1. Hf$_{2}$ON$_{2}$ (space group P1, No. 1): DFT-r2SCAN theoretical band gap 2.4 eV
2. Li$_{2}$Sn$_{3}$PbTe$_{6}$ (space group C2/m, No. 12): DFT-PBEsol theoretical band gap 0.0 eV
3. ZrTaN$_{3}$ (space group Pnma, No. 62): DFT-HSE06 theoretical band gap 0.5 eV
4. PuBO3 (space group P21/m): DFT-HSE06 theoretical band gap 3.2 eV
5. CNS$_{2}$F$_{5}$ (space group P$\bar{1}$, No. 2): DFT-HSE06 theoretical band gap 4.5 eV
6. KYS$_{2}$ (space group I4$_{1}$/amd, No. 141): DFT-HSE06 theoretical band gap 3.0 eV; vs experiment: KYS2 (R-3m): band gap = 4.01 eV (doped, band edge in photoluminescence excitation)
7. Ca4Bi2O (space group I4/mmm), start: HSE06: G0W0@HSE06 with spin-orbit coupling theoretical band gap 1.5 eV
8. NaAgBaFeV$_{2}$O$_{8}$ (space group P3m1, No. 156), +2% biaxial strain parallel to (0001): DFT-HSE06 (remark: doubtful: a missing or small moment may come from starting with too little spin, or none) theoretical band gap 3.1 eV
9. Sr$_{2}$MnMoO$_{6}$ (space group I4/m, No. 87): DFT-HSE06 theoretical band gap 1.8 eV
10. SbSc$_{3}$Se$_{6}$ (space group P2$_{1}$/m, No. 11): HSE06+D3(BJ) theoretical band gap 1.7 eV
11. ErFe2Si2 (space group I4/mmm), +1% biaxial strain in the (001) plane: DFT-r2SCAN (remark: doubtful: the cell isn't fully relaxed) theoretical band gap 0.0 eV
12. Ca$_{3}$AuIn$_{3}$Ge$_{2}$ (space group P$\bar{6}$2m, No. 189): DFT-HSE06 theoretical band gap 0.0 eV